PET-OMAD-S (machine-learned potential) gives ordered Ta0.5Nb0.5C [P4/mmm] a shear modulus (Hill average) of 142.4 GPa, a Young's modulus (Hill average) of 367.1 GPa, an elastic constant C11 of 471.3 GPa, an elastic constant C12 of 264.6 GPa, an elastic constant C13 of 132.9 GPa and an elastic constant C33 of 602.9 GPa.
PBEsol predicts that GaCaSiH [P3m1] has a shear modulus (Hill average) of 45.00 GPa, a Young's modulus (Hill average) of 107.7 GPa, an elastic constant C11 of 163.3 GPa, an elastic constant C12 of 46.42 GPa, an elastic constant C13 of 24.44 GPa and an elastic constant C33 of 69.27 GPa.
PET-OMAD-S (machine-learned potential) predicts that tetragonal strontium disilicide has a shear modulus (Hill average) of 37.87 GPa, a Young's modulus (Hill average) of 92.39 GPa, an elastic constant C11 of 84.50 GPa, an elastic constant C12 of 32.37 GPa, an elastic constant C13 of 29.79 GPa and an elastic constant C33 of 157.2 GPa.
PBE predicts that Sc2InN3 [Immm] (on the lattice of YSc2N3) has a shear modulus (Hill average) of 97.97 GPa and a Young's modulus (Hill average) of 241.0 GPa.
PBEsol gives delafossite copper scandium oxide [R-3m] a shear modulus (Hill average) of 46.23 GPa, a Young's modulus (Hill average) of 125.6 GPa, an elastic constant C11 of 217.2 GPa, an elastic constant C12 of 72.29 GPa, an elastic constant C13 of 108.8 GPa and an elastic constant C33 of 392.2 GPa.
PET-OMat-S (machine-learned potential) predicts that LuLa3S4 [Pm-3m] has a shear modulus (Hill average) of 29.23 GPa, a Young's modulus (Hill average) of 78.19 GPa, a highest zone-centre vibration of the computed cell of 275.4 cm⁻¹, an energy of mixing from LaS and LuS in the Fm-3m structure of 65.86 meV/atom, a Poisson's ratio (Hill average) of 0.337 and a longitudinal speed of sound in a polycrystal of 4.381 km/s.
Stillinger-Weber (force field) gives Cd2HgS2Se [I-4m2] a shear modulus (Hill average) of 31.90 GPa, a Young's modulus (Hill average) of 81.41 GPa, an elastic constant C11 of 106.0 GPa, an elastic constant C12 of 31.78 GPa, an elastic constant C13 of 43.74 GPa and an elastic constant C33 of 95.05 GPa.
As measured, MgB2 (P6/mmm) has a shear modulus of 115.3 GPa (ceramic, resonant ultrasound spectroscopy) and a Young's modulus of 272.5 GPa (ceramic, resonant ultrasound spectroscopy). PET-OMAD-S (machine-learned potential) gives AlB2-type magnesium diboride [P6/mmm] a shear modulus (Hill average) of 121.8 GPa, a Young's modulus (Hill average) of 288.7 GPa, an elastic constant C11 of 442.8 GPa, an elastic constant C12 of 77.44 GPa, an elastic constant C13 of 16.31 GPa and an elastic constant C33 of 305.4 GPa.
PBEsol gives Al2GaP3 [P3m1] a shear modulus (Hill average) of 47.91 GPa, a Young's modulus (Hill average) of 121.2 GPa, an elastic constant C11 of 159.0 GPa, an elastic constant C12 of 54.24 GPa and an elastic constant C13 of 44.69 GPa.
PET-OMAD-S (machine-learned potential) gives ordered CdTe0.5Se0.5 [Cm] a shear modulus (Hill average) of 13.74 GPa, a Young's modulus (Hill average) of 37.41 GPa, a highest zone-centre vibration of the computed cell of 173.7 cm⁻¹, an energy of mixing from CdSe and CdTe in the P63mc structure of 14.60 meV/atom, a Poisson's ratio (Hill average) of 0.361 and a longitudinal speed of sound in a polycrystal of 3.315 km/s.
Experimentally, SiO2 (P42/mnm) has a shear modulus of 220 GPa (stishovite), a Young's modulus of 531 GPa (ultrasonic sound velocities), a C11 of 453 GPa (stishovite (rutile structure), 298 K), a C12 of 207 GPa (stishovite, Brillouin scattering), a C13 of 204 GPa (stishovite, Brillouin scattering) and a C33 of 776 GPa (stishovite (rutile structure), 298 K). PBEsol predicts that stishovite (SiO2) [P42/mnm] has a shear modulus (Hill average) of 211.3 GPa, a Young's modulus (Hill average) of 511.4 GPa, an elastic constant C11 of 424.8 GPa, an elastic constant C12 of 199.9 GPa, an elastic constant C13 of 184.4 GPa and an elastic constant C33 of 716.3 GPa.
PET-OMAD-S (machine-learned potential) gives HfNbC2 [P4/mmm] a shear modulus (Hill average) of 159.9 GPa, a Young's modulus (Hill average) of 396.5 GPa, a highest zone-centre vibration of the computed cell of 603.6 cm⁻¹, an energy of mixing from HfC and NbC in the Fm-3m structure of -29.43 meV/atom, a Poisson's ratio (Hill average) of 0.240 and a longitudinal speed of sound in a polycrystal of 6.639 km/s.
PBEsol predicts that defect chalcopyrite Al2HgSe4 has a shear modulus (Hill average) of 20.21 GPa, a Young's modulus (Hill average) of 51.21 GPa, an elastic constant C11 of 53.25 GPa, an elastic constant C12 of 23.81 GPa and an elastic constant C13 of 30.67 GPa.
In the lab, ZnS (F-43m) at ambient pressure shows a Young's modulus of 74.5 GPa (Cleartran) and a C11 of 104.6 GPa (single crystal, 300 K). In the lab, ZnS (cubic, F-43m) at ambient pressure shows a shear modulus of 33 GPa (293 K, polycrystal average from single-crystal data), a C12 of 64.75 GPa (single crystal, 293 K) and a C44 of 44.6 GPa. In the lab, ZnS (β, F-43m) at ambient pressure shows a Poisson's ratio of 0.32. PET-OMAD-S (machine-learned potential) predicts that zinc-blende ZnS [F-43m] (at 10 GPa) has a shear modulus (Hill average) of 30.48 GPa, a Young's modulus (Hill average) of 84.31 GPa, an elastic constant C11 of 142.7 GPa, an elastic constant C12 of 109.1 GPa, an elastic constant C44 of 45.40 GPa and a Poisson's ratio (Hill average) of 0.383.
PET-OMAD-S (machine-learned potential) predicts that SrPb3Se4 [Pm-3m] has a shear modulus (Hill average) of 22.90 GPa, a Young's modulus (Hill average) of 59.11 GPa, a highest zone-centre vibration of the computed cell of 151.9 cm⁻¹, an energy of mixing from SrSe and PbSe in the Fm-3m structure of -8.001 meV/atom, a Poisson's ratio (Hill average) of 0.291 and a longitudinal speed of sound in a polycrystal of 3.240 km/s.
PET-OMAD-S (machine-learned potential) predicts that ilmenite-type ZnSiO3 [R-3] has a shear modulus (Hill average) of 69.87 GPa, a Young's modulus (Hill average) of 187.8 GPa, an elastic constant C11 of 421.1 GPa, an elastic constant C12 of 158.9 GPa, an elastic constant C13 of 96.36 GPa and an elastic constant C33 of 303.5 GPa.
SevenNet-0 (machine-learned potential) gives Zn2CaO3 [I4/mmm] a shear modulus (Hill average) of 51.58 GPa, a Young's modulus (Hill average) of 137.1 GPa, an elastic constant C11 of 196.5 GPa, an elastic constant C12 of 82.26 GPa, an elastic constant C13 of 104.2 GPa and an elastic constant C33 of 242.8 GPa.
PET-OMAD-S (machine-learned potential) predicts that half-Heusler CuMgSb has a shear modulus (Hill average) of 36.76 GPa, a Young's modulus (Hill average) of 93.51 GPa, an elastic constant C11 of 104.9 GPa, an elastic constant C12 of 50.00 GPa, an elastic constant C44 of 44.69 GPa and a Poisson's ratio (Hill average) of 0.272.
PBE+D3 predicts that ordered InP0.5Sb0.5 [P-4m2] has a shear modulus (Hill average) of 23.69 GPa, a Young's modulus (Hill average) of 61.18 GPa, an elastic constant C11 of 85.99 GPa, an elastic constant C12 of 22.69 GPa, an elastic constant C13 of 38.01 GPa and an elastic constant C33 of 70.18 GPa.
PET-OMAD-S (machine-learned potential) gives Cu2Pt [Fd-3m] a shear modulus (Hill average) of 63.09 GPa, a Young's modulus (Hill average) of 171.4 GPa, an elastic constant C11 of 262.6 GPa, an elastic constant C12 of 171.3 GPa, an elastic constant C44 of 78.35 GPa and a Poisson's ratio (Hill average) of 0.358.
PET-OMAD-S (machine-learned potential) predicts that CoSbS [P213] has a shear modulus (Hill average) of 86.64 GPa, a Young's modulus (Hill average) of 211.8 GPa, an elastic constant C11 of 265.8 GPa, an elastic constant C12 of 57.84 GPa, an elastic constant C44 of 76.69 GPa and a Poisson's ratio (Hill average) of 0.222.
PBEsol predicts that SnGeSe4 [I-4] has a shear modulus (Hill average) of 9.20 GPa, a Young's modulus (Hill average) of 23.06 GPa, an elastic constant C11 of 28.03 GPa, an elastic constant C12 of 1.27 GPa and an elastic constant C13 of 18.97 GPa.
PET-OMAD-S (machine-learned potential) gives Ga2NP [R3m] a shear modulus (Hill average) of 56.08 GPa, a Young's modulus (Hill average) of 143.5 GPa, an elastic constant C11 of 178.7 GPa, an elastic constant C12 of 64.14 GPa, an elastic constant C13 of 64.48 GPa and an elastic constant C33 of 240.5 GPa.
MACE-MPA-0 (machine-learned potential) predicts that ordered Na0.5Li0.5TaO3 [R3] has a shear modulus (Hill average) of 36.36 GPa, a Young's modulus (Hill average) of 93.16 GPa, an elastic constant C11 of 200.6 GPa, an elastic constant C12 of 90.24 GPa, an elastic constant C13 of 18.80 GPa and an elastic constant C33 of 80.05 GPa.